{"compound": "C12H10Br2O3", "space_group": "P-1, triclinic", "method": "r2SCAN+rVV10", "E above hull [meV per atom]": 318, "E_coh [eV/atom]": 4.85, "ρ [g cm⁻³]": 2.13}
{"compound": "Li2CdSn", "space_group": "F-43m, cubic", "method": "r2SCAN + SOC", "remark": "The undoped crystal's own electrons and holes change the coefficient by 10 μV/K or more up to 10²⁰ per cm³ at 300 K, up to 10²⁰ at 600 K and up to 10²⁰ at 900 K, and the second set's often at heavier doping and lower temperature too. Those values hang on the overlap, and on giving electrons and holes the same relaxation time. r2SCAN can close a real gap. HSE06 gives these bands no gap", "undoped Seebeck coefficient at 300 K [μV/K]": 23, "undoped Seebeck coefficient at 600 K [μV/K]": 33, "undoped Seebeck coefficient at 900 K [μV/K]": 27}
{"compound": "Mg5NiAu4", "space_group": "P4/mmm, tetragonal", "method": "r2SCAN meta-GGA", "shortest Mg–Ni bond length [Å]": 2.69, "shortest Mg–Au bond length [Å]": 2.79}
{"compound": "CrTiWN3", "space_group": "P3m1, trigonal", "method": "GGA-PBEsol", "lowest Γ-point phonon frequency excluding acoustic modes (imaginary reported as negative) [1/cm]": 150.4}
{"compound": "Mn3CoPt12", "space_group": "P4/mmm", "method": "r2SCAN meta-GGA", "Co local moment [μB]": 2.37}
{"compound": "La2Ti2O7", "space_group": "C2/m, monoclinic", "system": "at 300 K", "method": "r2SCAN meta-GGA", "a-axis lattice thermal conductivity [W/m-K]": 5.2, "lattice thermal conductivity κl in the b direction [W/m-K]": 2.7, "κL,c [W/m-K]": 3.5}
{"compound": "Y2PtCu", "space_group": "Pmn21, orthorhombic", "method": "r2SCAN meta-GGA", "G-modulus [GPa]": 30.2, "Young's modulus [GPa]": 81.8, "Poisson's ratio": 0.35, "ρ [g cm⁻³]": 8.30, "incompressibility K [GPa]": 91.8, "AU": 0.16}
{"compound": "Mn2FeSbO6", "space_group": "P21/c", "method": "r2SCAN+U", "principal EFG component Vzz at the Mn site [×10²¹ V/m²]": -4.15, "asymmetry parameter η of the Mn EFG tensor": 0.25, "magnitude of the Mn quadrupole coupling constant [MHz]": 33.1, "highest zero-field quadrupole resonance frequency of the Mn nuclei [MHz]": 9.83, "principal EFG component Vzz at the Fe site [×10²¹ V/m²]": 3.60, "asymmetry parameter η of the Fe EFG tensor": 0.35}
{"compound": "YAg3Sc2S6", "space_group": "C2/m", "method": "r2SCAN meta-GGA", "elastic modulus c44 [GPa]": 29.3, "elastic modulus c55 [GPa]": 21.6, "elastic modulus c66 [GPa]": 15.2, "elastic modulus c15 [GPa]": 13.5, "elastic modulus c25 [GPa]": 9.0, "elastic modulus c35 [GPa]": 27.6}
{"compound": "hexagonal-diamond Ge", "method": "GFN1-xTB (tight binding)", "average volume per atom [Å^3/atom]": 24.3, "measured": "Ge (Fd-3m): volume 22.64 Å³/atom (298 K, diffraction)"}
{"compound": "ScPdZn3", "space_group": "Pm-3m, cubic", "method": "r2SCAN meta-GGA", "reflectance (λ = 450 nm) [%]": 40, "reflectance (λ = 550 nm) [%]": 51, "reflectance (λ = 633 nm) [%]": 66, "reflectance (λ = 650 nm) [%]": 68}
{"compound": "CuMg2GaS4", "space_group": "I-42m", "system": "electrons", "method": "HSE06 + SOC", "S (300 K, doping 1e+18 cm⁻³) [μV/K]": -313, "S (300 K, doping 1e+19 cm⁻³) [μV/K]": -136, "S (300 K, doping 1e+20 cm⁻³) [μV/K]": -36}